Crystal; Space group; Functional; Result; expt.
L12 ScGa3; Pm-3m; GGA-PBEsol; "density 6.358 g/cm3; average nearest-neighbor distance 2.863 Å; length of lattice vector a 4.049 Å; average nearest-neighbor distance at the 12-coordinate Sc site 2.863 Å"; a = 4.095 Å (diffraction)
monoclinic Sr₁₇Ba; C2/m; r²SCAN; density 2.59 g/cm3; -
orthorhombic AuAgNa₂Te₂; Ama2; r²SCAN; "density 6.307 g/cm3; average nearest-neighbor distance 2.928 Å; length of lattice vector a 8.329 Å; b-axis length 16.30 Å; lattice constant c 9.404 Å"; -
monoclinic La₃AsS; P2₁/m; r²SCAN; "density 5.852 g/cm3; average nearest-neighbor distance 2.941 Å; length of lattice vector a 8.144 Å; b-axis length 4.188 Å; lattice constant c 8.769 Å; ∠(a, c) of the conventional cell 96.43 deg"; -